Computed values

## YFeTeO6 (P-31c)
r²SCAN+U results
mean electron effective mass: 18.00 electron masses

## BiCuS2(100) grown on Ge(111), coincidence cell 2
r²SCAN+rVV10 results
work of separation: 1.61 J/m²
shortest distance across: 2.26 Å
interface dipole: -0.610 eV

## Y2Ni7P4 (Pmn2_1)
r2SCAN results
resistivity times mean free path along worst axis: 30.9 ×10⁻¹⁶ Ω m²

## high-temperature GeSe2
r²SCAN+rVV10 shifted to the HSE06 gap results
refractive index at 589 nm (at 16° from c): 2.63
refractive index at 589 nm (at 15° from a): 2.70
refractive index at 589 nm (along b): 2.81
lab value: GeSe2 (phase not stated): refractive index 3.32 (at 589 nm, greatest principal value)

## Na2AgTlF6 (R3)
HSE06 results
mean electron effective mass: 0.60 electron masses

## ScVWO7 (P2_13)
r²SCAN+rVV10 results
density: 3.64 g/cm³
energy above competing phases: 75 meV/atom
cohesive energy: 6.52 eV/atom

## Sr2ZnFeO6 (Fm-3m)
r²SCAN+U results
log moment slope with log volume: 0.64
hydrostatic bulk modulus: 141 GPa

## TaSn2 (Fddd), absolute temperature 300 K
r2SCAN results
remark: metallic, and in good metals electrons carry most of the heat; the lattice part leaves out scattering by electrons, so may be too high
electronic thermal conductivity by Wiedemann Franz at 300 K (PBEsol): 14 W/(m K)
lattice thermal conductivity: 2.6 W/(m K)
isotopically pure lattice thermal conductivity: 2.6 W/(m K)
lattice thermal conductivity in 100 nm grains: 1.7 W/(m K)
lattice thermal diffusivity: 1.4 mm²/s
isochoric heat capacity: 1.80 MJ/(m³ K)
heat capacity weighted anharmonic linewidth percent of frequency: 3.6

## Al3Ag electrode on amorphous SiO2
r²SCAN with HSE06 band edges results
remark: a learned potential made the glass; doubtful
hole barrier: 5.323 eV

## Sr3CaSn4O12 (Pm)
r2SCAN results
vibrational free energy (50 K): 59 meV/atom
vibrational free energy (100 K): 57 meV/atom
vibrational free energy (200 K): 47 meV/atom
vibrational free energy (298 K): 28 meV/atom
vibrational free energy (600 K): -66 meV/atom
vibrational free energy (1000 K): -247 meV/atom

## MnNi15Al4 (P4/mmm)
r2SCAN results
density: 7.87 g/cm³
energy above competing phases: 5 meV/atom
cohesive energy: 4.74 eV/atom
states at Fermi level: 0.52 per eV per atom

## Ba3PtO4 (I4/mmm)
r2SCAN results
remark: without LO-TO splitting
highest zone-center phonon frequency: 625 cm⁻¹

## BiInAl2S6 (C2/c)
r2SCAN results
strongest infrared line: 384 cm-1
strongest infrared line's intensity: 1741 km/mol
total infrared intensity: 6144 km/mol
highest polar longitudinal frequency: 497 cm-1

## SiGe(110) grown on ilmenite-type CaSnO3(10-14)
r²SCAN+rVV10 results
work of separation: 1.90 J/m²
shortest distance across: 1.64 Å
interface dipole: 1.11 eV

## AgMg2GaS4 (I-42m), Mg on Ga's site, in the growth that favours it most
r²SCAN with HSE06 band edges results
remark: further charges may be stable
formation energy with Fermi level at valence band top (charge +1): 1.90 eV
formation energy with Fermi level at valence band top (charge -1): 2.02 eV

## LiPaO3 (Pnma)
r2SCAN results
nearest neighbours (Li–O): 2.00 Å
nearest neighbours (Pa–O): 2.16 Å

## Ca2PaIr2 (C2/c)
r2SCAN results
interband ε2 (3 eV): 16
interband ε2 (5 eV): 7.9

## CoSc6Br10 (P-1)
r²SCAN+rVV10 results
net magnetic moment: 0.00 μB per atom

## ZrIrSn (F-43m)
r2SCAN results
formation energy: -0.82 eV per atom

## La3Pd2CuIn3 (P-62m)
r2SCAN results
nearest neighbours (Cu–In): 2.78 Å
nearest neighbours (Pd–In): 3.00 Å
nearest neighbours (La–Pd): 3.12 Å

## TaW (Pm-3m)
r2SCAN results
shear modulus: 72 GPa
Young's modulus: 197 GPa

## BaRh2B2 (I4/mmm)
r2SCAN results
mean on site force constant (Ba): 63 N/m
mean on site force constant (Rh): 270 N/m
mean on site force constant (B): 158 N/m

## t-CPPD (Ca2P2O7·2H2O), absolute temperature 300 K
r2SCAN results
cubic forces at classical thermal displacements percent of harmonic: 15

## Hg3Zn5S5Se3 (P3m1), (0001) biaxial strain, ε = -2.4%
Stillinger-Weber (force field) results
lowest optical phonon at the zone centre (negative if imaginary): 21.59 cm⁻¹

## Sc3Se3S (Cm)
r2SCAN results
theoretical band gap: 0.00 eV

## TiMo2Te6 (Cm)
r²SCAN+rVV10 results
formation energy: -0.38 eV per atom

## cubic perovskite LaTiO3, pressurized to 8 GPa
PBEsol+DMFT results
largest lasting moment of a d shell in the paramagnet: 0.169 μB
largest instantaneous moment of a d shell: 1.317 μB
mass enhancement of the quasiparticles: 1.295

## Ti4Co3Cu (Pmmm)
r2SCAN results
site moments (Cu): -0.10 μB

## Ti10CdIn (C2/m), -3% [100] uniaxial strain
r²SCAN+rVV10 results
theoretical band gap: 0.00 eV

## BaZnF4 (I41/a)
r²SCAN + spin-orbit coupling results
valence spin splitting: 0.00 meV
valence spin splitting coefficient α: 0.00 eV Å
conduction spin splitting: 0.00 meV
conduction spin splitting coefficient α: 0.00 eV Å

## Ti2V4Si3C3 (C2/c)
r2SCAN results
interband ε2 (0.5 eV): 73
interband ε2 (0.75 eV): 44
interband ε2 (1 eV): 34
interband ε2 (1.25 eV): 25
interband ε2 (1.5 eV): 18
interband ε2 (2 eV): 17

## gamma-FeO2H (Cmcm)
r²SCAN+U results
volume: 8.8 Å³ per atom
lab value: volume 9.26 Å³/atom (diffraction)